Calculated properties

Q: What does DFT (r2SCAN) give for BaCoN3 in C2/m?
A: The bulk over shear modulus is 3.42, the longitudinal sound speed is 3.77 km/s, the transverse sound speed is 1.73 km/s, the mean sound speed is 1.95 km/s, the Debye temperature is 218 K and the minimum lattice thermal conductivity is 0.57 W/(m K).

Task: estimate the r2SCAN+U result for manganese orthogermanate (Mn2GeO4) in Imma.
Answer: bulk over shear modulus 2.51, longitudinal sound speed 6.87 km/s, transverse sound speed 3.51 km/s, mean sound speed 3.93 km/s, Debye temperature 519 K and minimum lattice thermal conductivity 1.5 W/(m K)
Experiment gives it a longitudinal speed of sound of 7.2 km/s (polycrystal, 97.9% dense, ultrasonic pulse superposition) and a transverse speed of sound of 3.68 km/s (polycrystal, 97.9% dense, ultrasonic pulse superposition).

Task: estimate the DFT (r2SCAN) result for Sc4MgZnGa2 in R-3m (remark: metallic, and in good metals electrons carry most of the heat).
Answer: bulk over shear modulus 1.63, longitudinal sound speed 5.62 km/s, transverse sound speed 3.27 km/s, mean sound speed 3.62 km/s, Debye temperature 402 K and minimum lattice thermal conductivity 0.94 W/(m K)

Task: estimate the r2SCAN+U result for Ni4TiGeO8 in F-43m.
Answer: bulk over shear modulus 2.49, longitudinal sound speed 7.41 km/s, transverse sound speed 3.79 km/s, mean sound speed 4.24 km/s, Debye temperature 582 K and minimum lattice thermal conductivity 1.8 W/(m K)

Q: What does DFT (r2SCAN) give for TiV2Mn in Immm (remark: metallic, and in good metals electrons carry most of the heat)?
A: The bulk over shear modulus is 3.98, the longitudinal sound speed is 6.28 km/s, the transverse sound speed is 2.73 km/s, the mean sound speed is 3.08 km/s, the Debye temperature is 388 K and the minimum lattice thermal conductivity is 1.2 W/(m K).

Task: estimate the DFT (r2SCAN) result for Nb2O2F3 in C2/c.
Answer: bulk over shear modulus 1.95, longitudinal sound speed 5.96 km/s, transverse sound speed 3.29 km/s, mean sound speed 3.67 km/s, Debye temperature 465 K and minimum lattice thermal conductivity 1.3 W/(m K)

Task: estimate the DFT (r2SCAN) result for ScCu2AgGa2 in P-3m1 (remark: metallic, and in good metals electrons carry most of the heat).
Answer: bulk over shear modulus 2.31, longitudinal sound speed 4.73 km/s, transverse sound speed 2.48 km/s, mean sound speed 2.77 km/s, Debye temperature 331 K and minimum lattice thermal conductivity 0.87 W/(m K)

Task: estimate the DFT (r2SCAN) result for BaPtZnGa in R3m (remark: metallic, and in good metals electrons carry most of the heat).
Answer: bulk over shear modulus 2.84, longitudinal sound speed 3.43 km/s, transverse sound speed 1.68 km/s, mean sound speed 1.89 km/s, Debye temperature 193 K and minimum lattice thermal conductivity 0.45 W/(m K)

Q: What does DFT (r2SCAN) give for Sc2MgAu2Zn2Al in P-4m2 (remark: metallic, and in good metals electrons carry most of the heat)?
A: The bulk over shear modulus is 2.48, the longitudinal sound speed is 4.42 km/s, the transverse sound speed is 2.26 km/s, the mean sound speed is 2.53 km/s, the Debye temperature is 292 K and the minimum lattice thermal conductivity is 0.74 W/(m K).

Q: What does DFT (r2SCAN) give for Cs2PbF6 in P-3m1?
A: The bulk over shear modulus is 2.04, the longitudinal sound speed is 2.71 km/s, the transverse sound speed is 1.48 km/s, the mean sound speed is 1.65 km/s, the Debye temperature is 181 K and the minimum lattice thermal conductivity is 0.43 W/(m K).

Q: What does DFT (r2SCAN) give for Rb8Ga5H15 in Fd-3?
A: The bulk over shear modulus is 1.42, the longitudinal sound speed is 2.89 km/s, the transverse sound speed is 1.74 km/s, the mean sound speed is 1.92 km/s, the Debye temperature is 209 K and the minimum lattice thermal conductivity is 0.47 W/(m K).

Q: What does DFT (r2SCAN) give for Ag12Zn3In in P4/mmm (remark: metallic, and in good metals electrons carry most of the heat)?
A: The bulk over shear modulus is 3.58, the longitudinal sound speed is 3.76 km/s, the transverse sound speed is 1.70 km/s, the mean sound speed is 1.91 km/s, the Debye temperature is 222 K and the minimum lattice thermal conductivity is 0.60 W/(m K).